DFT results

When In2BaTe4 (Cccm, orthorhombic) is calculated with HSE06 hybrid DFT, the theoretical band-gap energy is 1.67 eV. When Re2AgKO8 (I-4, tetragonal) is calculated with HSE06 hybrid DFT, the theoretical band-gap energy is 4.17 eV. When ZnMgO2 (P-4m2, tetragonal) is calculated with DFT (PBE), the theoretical band-gap energy is 1.89 eV. Experiment gives Mg0.5Zn0.5O (alloy) a band gap of 4.5 eV (film). When ceria (cerium(IV) oxide) (Fm-3m, cubic) (under biaxial strain of +1.5% in the (001) plane) is calculated with WC, the theoretical band-gap energy is 1.82 eV. When unstrained CeO2 (fluorite, Fm-3m) is measured, the band gap is 3.2 eV (single crystal, UV-visible absorption). We ran HSE06@PBE on GaP (gallium(III) phosphide) (P = 0.5 GPa) and found that its theoretical band-gap energy is 2.24 eV. As measured, GaP (F-43m) at ambient pressure has a band gap of 2.24 eV (300 K). We ran HSE06 hybrid DFT on InTl4O2Br3 (P-4m2, tetragonal) and found that its theoretical band-gap energy is 1.77 eV. When ThB2O5 (P21/m) is calculated with HSE06 hybrid DFT, the theoretical band-gap energy is 6.43 eV. When AlGaAs2 (P3m1, trigonal) is calculated with HSE06@PBE, the theoretical band-gap energy is 1.46 eV. We ran HSE06 hybrid DFT on CsFr2Te2 (R-3m, rhombohedral) and found that its theoretical band-gap energy is 1.90 eV. When BaN (C2/m, monoclinic) is calculated with HSE06 hybrid DFT, the theoretical band-gap energy is 0.00 eV. When a sheet of rucklidgeite (PbBi2Te4) (R-3m) (2 layers) is calculated with WC, the theoretical band-gap energy is 0.56 eV. Experiment gives PbBi2Te4 (R-3m) a band gap of 0.23 eV (an indirect gap, at 17 K, by angle-resolved photoemission, on a single crystal). We ran DFT (PBE) on cubic antiperovskite Na3OCl (under biaxial strain of +2% in the (001) plane) and found that its theoretical band-gap energy is 2.21 eV. When ReWSb (F-43m, cubic) is calculated with HSE06 hybrid DFT, the theoretical band-gap energy is 0.00 eV. We ran PBE0@PBE on rock-salt SrO (Fm-3m) and found that its theoretical band-gap energy is 5.76 eV. In the lab, SrO (Fm-3m) shows a band gap of 5.77 eV. When YAsOSe2 (P21/m, monoclinic) is calculated with GW (G0W0 from r²SCAN), the theoretical band-gap energy is 0.56 eV. We ran PBE0 on TcMn2RbN4 (I-42m, tetragonal) and found that its theoretical band-gap energy is 1.54 eV.